First-principles data

Compound	Space group	Theory	V/N [Å^3/atom]	experimental value
TlHgS2	I222	optB88-vdW	28.1	-
chalcopyrite LiInS2	-	hybrid DFT (HSE06)	22.8	LiInS2 (Pna21): volume 22.43 Å³/atom (diffraction)
LaYCo4Au4As4	Pm	DFT (PBEsol)	16.7	-
MgMn3Te4	P-4m2	r2SCAN+rVV10	31.5	-
K2P2S6	Immm	r2SCAN+rVV10	25.2	-
IrRhPt2	P3m1	DFT (PBEsol)	14.5	-
CuAu-ordered Al0.5Ga0.5As	-	DFT (PBE)	23.8	-
Li5Cr3O8	P1	r2SCAN+U	8.4	-